DFT results

[DFT (LDA)] tetragonal MgBeSe2 (#115): average linear thermal expansion coefficient at room temperature = 6.624 ×10⁻⁶ K⁻¹, thermodynamic Grüneisen parameter γ_th at room temperature = 0.741, heat capacity at room temperature under constant pressure = 86.72 J/(mol K), entropy (298.15 K) = 108.88 J/(mol K)
[DFT (r2SCAN)] hexagonal diamond (carbon) (C): average linear thermal expansion coefficient at room temperature = 1.035 ×10⁻⁶ K⁻¹, thermodynamic Grüneisen parameter γ_th at room temperature = 0.781, heat capacity at room temperature under constant pressure = 6.129 J/(mol K), entropy (298.15 K) = 2.320 J/(mol K); vs measured: C (diamond, Fd-3m): linear thermal expansion coefficient 1 10⁻⁶/K (298 K), Grüneisen parameter 1.1 (derived from expansion, compressibility and heat capacity), heat capacity 6.03 J/(mol K) (298 K); C (phase not stated): standard entropy 1.36 cal/(mol K)
[PET-OMAD-S (machine-learned potential)] cubic LaY3Se4 (#221): average linear thermal expansion coefficient at room temperature = 14.87 ×10⁻⁶ K⁻¹, thermodynamic Grüneisen parameter γ_th at room temperature = 2.222, heat capacity at room temperature under constant pressure = 197.44 J/(mol K), entropy (298.15 K) = 302.56 J/(mol K)
[PET-OMAD-S (machine-learned potential)] tetragonal YOs2Si2 (#139): average linear thermal expansion coefficient at room temperature = 9.256 ×10⁻⁶ K⁻¹, thermodynamic Grüneisen parameter γ_th at room temperature = 1.966, heat capacity at room temperature under constant pressure = 112.45 J/(mol K), entropy (298.15 K) = 143.00 J/(mol K)
[DFT (r2SCAN)] tetragonal Y2VPO8 (#119): average linear thermal expansion coefficient at room temperature = 4.104 ×10⁻⁶ K⁻¹, basal-plane linear expansion coefficient α_⊥ at room temperature = 3.272 ×10⁻⁶ K⁻¹, linear thermal expansion coefficient parallel to the c axis at room temperature = 5.768 ×10⁻⁶ K⁻¹, thermodynamic Grüneisen parameter γ_th at room temperature = 0.751, heat capacity at room temperature under constant pressure = 210.0 J/(mol K), entropy (298.15 K) = 205.8 J/(mol K)
[PET-OMAD-S (machine-learned potential)] cubic Nb6RhAu (#200): average linear thermal expansion coefficient at room temperature = 8.159 ×10⁻⁶ K⁻¹, thermodynamic Grüneisen parameter γ_th at room temperature = 1.893, heat capacity at room temperature under constant pressure = 195.12 J/(mol K), entropy (298.15 K) = 302.00 J/(mol K)
[DFT-PBEsol] zircon-type yttrium orthovanadate (YVO4): average linear thermal expansion coefficient at room temperature = 3.816 ×10⁻⁶ K⁻¹, thermodynamic Grüneisen parameter γ_th at room temperature = 0.664, heat capacity at room temperature under constant pressure = 111.72 J/(mol K), entropy (298.15 K) = 115.50 J/(mol K); vs measured: linear thermal expansion coefficient 7.3 10⁻⁶/K, heat capacity 104 J/(mol K) (single crystal, 300 K)
[PET-OMAD-S (machine-learned potential)] rock-salt potassium bromide (KBr): average linear thermal expansion coefficient at room temperature = 42.28 ×10⁻⁶ K⁻¹, thermodynamic Grüneisen parameter γ_th at room temperature = 1.632, heat capacity at room temperature under constant pressure = 52.14 J/(mol K), entropy (298.15 K) = 97.72 J/(mol K); vs measured: linear thermal expansion coefficient 43 10⁻⁶/K (293 to 333 K), Grüneisen parameter 1.43 (adiabatic decompression), heat capacity 52.3 J/(mol K) (300 K), standard entropy 95.9 J/(mol K) (298.15 K, evaluated compilation)
[PET-OMAD-S (machine-learned potential)] akimotoite (magnesium metasilicate) (MgSiO3): average linear thermal expansion coefficient at room temperature = 6.785 ×10⁻⁶ K⁻¹, basal-plane linear expansion coefficient α_⊥ at room temperature = 6.211 ×10⁻⁶ K⁻¹, linear thermal expansion coefficient parallel to the c axis at room temperature = 7.933 ×10⁻⁶ K⁻¹, thermodynamic Grüneisen parameter γ_th at room temperature = 1.311, heat capacity at room temperature under constant pressure = 81.00 J/(mol K), entropy (298.15 K) = 55.35 J/(mol K); vs measured: linear thermal expansion coefficient 8.13 10⁻⁶/K (298 to 876 K, X-ray cell volumes), linear thermal expansion coefficient 10 10⁻⁶/K (ilmenite, along c, 298 to 876 K), heat capacity 77 J/(mol K) (300 K, smoothed fit to three published calorimetric data sets), standard entropy 53.7 J/(mol K) (298.15 K, thermal relaxation calorimetry); MgSiO3 (orthorhombic): Grüneisen parameter 0.926 (298 K, from measured expansion, bulk modulus and heat capacity)
[PET-OMAD-S (machine-learned potential)] cubic Ti6In2CN (#225): average linear thermal expansion coefficient at room temperature = 8.114 ×10⁻⁶ K⁻¹, thermodynamic Grüneisen parameter γ_th at room temperature = 1.480, heat capacity at room temperature under constant pressure = 214.2 J/(mol K), entropy (298.15 K) = 250.0 J/(mol K)
[DFT (r2SCAN)] cubic Ba2GaNbO6 (#225): average linear thermal expansion coefficient at room temperature = 9.138 ×10⁻⁶ K⁻¹, thermodynamic Grüneisen parameter γ_th at room temperature = 1.813, heat capacity at room temperature under constant pressure = 205.9 J/(mol K), entropy (298.15 K) = 217.0 J/(mol K)
[PET-OMAD-S (machine-learned potential)] hexagonal molybdenum phosphide (MoP) (#187): average linear thermal expansion coefficient at room temperature = 6.396 ×10⁻⁶ K⁻¹, thermodynamic Grüneisen parameter γ_th at room temperature = 1.622, heat capacity at room temperature under constant pressure = 42.70 J/(mol K), entropy (298.15 K) = 42.06 J/(mol K)
[PET-OMAD-S (machine-learned potential)] Nb4As3P (C2): average linear thermal expansion coefficient at room temperature = 7.351 ×10⁻⁶ K⁻¹, thermodynamic Grüneisen parameter γ_th at room temperature = 1.562, heat capacity at room temperature under constant pressure = 183.68 J/(mol K), entropy (298.15 K) = 218.56 J/(mol K)
[DFT-PBEsol] CsCl-type ruthenium aluminide (RuAl): average linear thermal expansion coefficient at room temperature = 7.841 ×10⁻⁶ K⁻¹, thermodynamic Grüneisen parameter γ_th at room temperature = 1.825, heat capacity at room temperature under constant pressure = 45.86 J/(mol K), entropy (298.15 K) = 50.84 J/(mol K)
[DFT (r2SCAN)] cubic MgSeO (#198): average linear thermal expansion coefficient at room temperature = 12.79 ×10⁻⁶ K⁻¹, thermodynamic Grüneisen parameter γ_th at room temperature = 1.366, heat capacity at room temperature under constant pressure = 65.64 J/(mol K), entropy (298.15 K) = 73.86 J/(mol K)
[PET-OMAD-S (machine-learned potential)] antiperovskite Sr3SnO: average linear thermal expansion coefficient at room temperature = 18.14 ×10⁻⁶ K⁻¹, thermodynamic Grüneisen parameter γ_th at room temperature = 1.697, heat capacity at room temperature under constant pressure = 122.15 J/(mol K), entropy (298.15 K) = 197.80 J/(mol K)